{"formula": "C15 HfZn2", "sg": "Fd-3m", "case": "-0.8% biaxial strain in the (001) plane", "xc": "LDA", "calculated band gap Eg [eV]": 0.0, "experiment": "unstrained HfZn2 (cubic Laves, MgCu2 type, Fd-3m): band gap 0 eV (a metal, no gap)"}
{"formula": "tetragonal AlNaSi", "sg": "P4/nmm", "case": "at a pressure of 4 GPa", "xc": "PBEsol", "V/N [Å³ per atom]": 19, "experiment": "AlNaSi (P4/nmm) at ambient pressure: volume 21.03 Å³/atom (diffraction)"}
{"formula": "InPS4", "sg": "I-4", "xc": "r²SCAN", "V/N [Å³ per atom]": 25, "experiment": "volume 23.87 Å³/atom (diffraction)"}
{"formula": "tetragonal CoO5Sr3", "sg": "I4/mcm", "xc": "r²SCAN", "mass per unit volume [g/cm^3]": 5.06, "energy relative to the most stable decomposition products [meV per atom]": 12, "E_coh [eV/atom]": 5.14}
{"formula": "Na3MgSbTe", "sg": "R3m", "xc": "r²SCAN+rVV10", "ΔEf [eV/atom]": -0.8}
{"formula": "V2CN", "sg": "P-6m2", "xc": "PET-OMat-S (machine-learned potential)", "V/N [Å³ per atom]": 10}
{"formula": "Ca2Mg2GeSi", "sg": "P4mm", "xc": "r²SCAN", "calculated Kane parameter Ep for the transition across the lowest direct bandgap [eV]": 0.00}
{"formula": "tetragonal InK2S4Tl", "sg": "I-42m", "xc": "r²SCAN", "ΔEf [eV/atom]": -1.0}